DFT results

## YPt9Sb2 in P4/mmm, No. 123
r²SCAN results
rigidity modulus: 45.6 GPa
modulus of elasticity in tension: 127 GPa
Poisson ratio (ν): 0.39
mass per unit volume: 17.2 g/cc
bulk modulus: 201 GPa
universal elastic anisotropy index: 0.25

## Ru5CuGa6 in Immm, No. 71
r²SCAN results
rigidity modulus: 93.5 GPa
modulus of elasticity in tension: 244 GPa
Poisson ratio (ν): 0.30
mass per unit volume: 10.2 g/cc
bulk modulus: 207 GPa
universal elastic anisotropy index: 0.08

## cubic AlP (100) with a tetragonal ZnSiAs2 (100) overlayer, coincidence cell 2
r²SCAN+rVV10 results
remark: not checked against measurements
E_v(ZnSiAs2) - E_v(AlP): 0.91 eV
E_c(ZnSiAs2) - E_c(AlP): 0.35 eV

## tetragonal SnO2 (100)/cubic GaAs (110)
r²SCAN+rVV10 results
work of separation W_sep: 1.00 J/m2
shortest interatomic distance across the interface: 1.86 Å
interface dipole (ID): 0.78 eV

## TiWN3 in R3m, No. 160
r²SCAN results
mass per unit volume: 9.18 g/cc
cohesive energy E_c: 6.38 eV per atom
DOS at E_F: 0.05 per eV per atom

## Na2Co(CO3)(SO4) in P21
r²SCAN+U results
O 2p PDOS per atom integrated over occupied states: 4.9
occupied O 2p band center relative to the valence band maximum: -3.98 eV

## BaSr3F8 in Pm-3m, No. 221
r²SCAN results
formation energy per atom: -4.2 eV per atom

## AgAlCl3Br in P1, No. 1
r²SCAN results
mass per unit volume: 2.989 g/cc
mean NN distance: 2.254 Å
unit-cell edge length a: 5.839 Å
cell parameter along the b axis: 5.852 Å
c-axis lattice parameter: 6.529 Å
average distance from the Al site to its 4 nearest neighbors: 2.193 Å

## Li2LuO6I in R-3, No. 148, at 8 GPa
LDA results
calculated bandgap: 3.1 eV

## Na4P2O7 in P212121, No. 19
r²SCAN results
rigidity modulus: 26.5 GPa
modulus of elasticity in tension: 67.6 GPa
Poisson ratio (ν): 0.27
mass per unit volume: 2.63 g/cc
bulk modulus: 49.5 GPa
universal elastic anisotropy index: 0.66
lab value: density 2.5 g/cm³

## Cd3ZnS3Te in P1, No. 1, neutral Zn vacancy (next to 4 S), 32-atom cell, from the pure elements
r²SCAN+SOC results
remark: doubtful: it includes the strain energy of another functional's geometry
formation energy E_f: 3.8 eV

## Zn2GeSiP4 in I-4, No. 82, P vacancy, in the growth that favours it most
r²SCAN with HSE06 band edges results
E_f(q = +3, E_F = E_VBM): 2.03 eV
E_f(q = +1, E_F = E_VBM): 1.55 eV
E_f(q = 0, E_F = E_VBM): 2.27 eV
E_f(q = -1, E_F = E_VBM): 3.47 eV

## potassium sodium niobate in Pm, No. 6
HSE06 results
calculated bandgap: 3.4 eV

## Sr4SeS3 in C2/m, No. 12, Er replacing Sr, site 4i at 0.37 0 0.13, in the growth that favours it most
r²SCAN+rVV10 with HSE06 band edges results
E_f(q = +1, E_F = E_VBM): -2.52 eV
E_f(q = 0, E_F = E_VBM): 0.70 eV

## MgPd2Ag in Fm-3m
optB88-vdW results
density of states N(E) averaged over approximately E_F ± 0.2 eV: 0.204 states/eV per atom
Fermi-surface average of v_F: 9.440 10⁵ m/s

## TaRhIrPd in Pmmm, No. 47
r²SCAN results
mean ε2 over 800–2500 nm (interband only, no Drude term): 30

## Na on ZnS(001)
r²SCAN results
specific interface energy γ_i: -2.10 J/m2

## Sc3Al5O12 in Ia-3d, No. 230
LDA results
cell volume per atom: 10 Å³/atom

## B5AlAs2Sb4 in P3m1, No. 156
PBEsol results
lowest optical phonon frequency at Γ (imaginary shown as negative): 26.72 cm⁻¹

## V7Ru in I4/mmm, No. 139
r²SCAN results
formation energy per atom: -0.2 eV per atom

## TaW3 in P2/m, No. 10
r²SCAN results
formation energy per atom: -0.1 eV per atom

## Pb2SeTe in I-42d, No. 122
r²SCAN results
remark: without LO-TO splitting
ω_max(Γ): 121 cm⁻¹

## Y2Ir3Ge in R-3m, No. 166
r²SCAN results
L*: 81
a* coordinate in CIELAB color space: -1
CIE 1976 b* coordinate: 5
chroma in the CIE L*a*b* colour space: 5

## tetragonal ZnSnAs2 (101)/tetragonal AgInSe2 (101), coincidence cell 2
r²SCAN+rVV10 results
ideal work of separation: 0.64 J/m2
shortest interatomic distance across the interface: 2.48 Å

## MgZnGeO4 in P4122, No. 91
r²SCAN results
remark: signs depend on the cell's orientation
electro-optic coefficient r41: 0.00 pm/V

## Ca3Ag2Au4 in C2/m, No. 12
r²SCAN results
plasma energy: 4.91 eV
√⟨v_F²⟩: 8.04 ×10⁵ m/s
product of electrical resistivity ρ and carrier mean free path λ: 17.0 ×10⁻¹⁶ Ω m²
minimum plasma frequency: 4.04 eV
maximum Drude plasma frequency: 5.48 eV
best-axis ρλ: 13.6 ×10⁻¹⁶ Ω m²

## cubic HfIr3 (100)/tetragonal BaTe3 (001)
r²SCAN+rVV10 results
remark: this method failed a lab check: work of separation
work of separation W_sep: 3.07 J/m2

## K2CeI4Br2 in C2/m, No. 12
r²SCAN+rVV10 results
energy above hull (E_hull): 60 meV per atom
cohesive energy E_c: 3.27 eV per atom
mass per unit volume: 4.07 g/cc
formation energy per atom including spin-orbit coupling: -1.601 eV per atom

## rock salt tin antimonide
TM results
cell volume per atom: 28 Å³/atom
lab value: volume 28.79 Å³/atom (diffraction)

## AgPt2Se3 in P-3m1
r²SCAN+rVV10 results
compression modulus: 72 GPa

## Ga3B2NP4(11-20) surface in R3m, No. 160, 3.4 Å film
HISS+SOC results
surface IP: 6.5 eV

## GeO2 in Cc
r²SCAN results
maximum polar LO phonon wavenumber: 1017 cm⁻¹